Calculated properties

At the HSE06 with r2SCAN's spin-orbit shift level, a ZrS2/MgAl2S4 van der Waals heterostructure shows a calculated band gap Eg of MgAl2S4 of 3.02 eV and a calculated band gap Eg of ZrS2 of 1.98 eV.
At the PBEsol level, Zn3BeTe4 in P-43m, #215 (biaxial ε∥ = -1.5%, (001) plane) shows a total (electronic + ionic) dielectric constant of 10.7.
According to r2SCAN+rVV10, H2SeO4 in P2_12_12_1, #19 has a cell volume per atom of 10.8 Å³ per atom. In experiments on it, the volume is 11.54 Å³/atom (diffraction).
According to r2SCAN, Sc4GeC2S in P-6m2 has an unscreened Drude plasma energy of 3.47 eV, a minimum unscreened plasma energy over polarizations of 0.09 eV, a lowest plasmon energy of 0.93 eV, an onset of interband transitions of 1.00 eV, a transparency window width above the plasmon energy of 0.08 eV and a solar absorptance αs (opaque) of 55 %.
According to PBEsol, Zn7S3Te4 in Imm2, #44 (shear strain of +1.5% between the [001] and [100] directions) has a min. optical phonon freq. at Γ (imag. as negative) of 36.57 cm^-1.
At the r2SCAN level, NiCo2 in C2/m, #12 shows a magnetization M of 1.45 Bohr magnetons per atom.
At the r2SCAN+rVV10 level, Co(0001) on Li2CO3(001) (zabuyelite structure) shows an interfacial separation of 2.67 Å.
At the r2SCAN + spin-orbit coupling level, holes in LaAlTe2 in Pm (remark: The undoped crystal's own electrons and holes change the coefficient by 10 μV/K or more up to 10¹⁸ per cm³ at 600 K and up to 10¹⁹ at 900 K, and the second set's often at heavier doping and lower temperature too. Those values hang on the gap, and on giving electrons and holes the same relaxation time. r2SCAN usually makes a gap too narrow. HSE06 gives these bands a gap of 0.56 eV) shows a Seebeck coefficient S at T = 900 K and doping concentration 1e+18 cm⁻³ of 150 μV K⁻¹, a Seebeck coefficient S at T = 900 K and doping concentration 1e+19 cm⁻³ of 301 μV K⁻¹, a Seebeck coefficient S at T = 900 K and doping concentration 1e+20 cm⁻³ of 183 μV K⁻¹ and a Seebeck coefficient S at T = 900 K and doping concentration 1e+21 cm⁻³ of 98 μV K⁻¹.